Calculated properties

compound & space group & system & method & mean atomic volume [Å^3/atom] & measured \\
\hline
Ta2GeSi3 & Amm2 & - & PBEsol & 14.8 & - \\
Ni6AgCu & C2/m & - & EAM (force field) & 12.0 & - \\
monoclinic ZrSn2S4Se2 & Cm & +2.4% uniaxial strain along [010] & rev-vdW-DF2 & 24.5 & - \\
tetragonal KAuSe2 & P4/mbm & - & PBEsol & 27.1 & volume 27.16 Å³/atom (diffraction) \\
tetragonal InAlSb2 & P-4m2 & at 3 GPa & SevenNet-l3i5 (machine-learned potential) & 31.2 & - \\
Al4V2O9 & P-3c1 & - & r²SCAN+U & 9.1 & - \\
cubic MgYPdCu & F-43m & - & r2SCAN & 18.6 & - \\
orthorhombic SnAl2O4 & Cmcm & - & SevenNet-l3i5+D3(BJ) (machine-learned potential) & 10.5 & - \\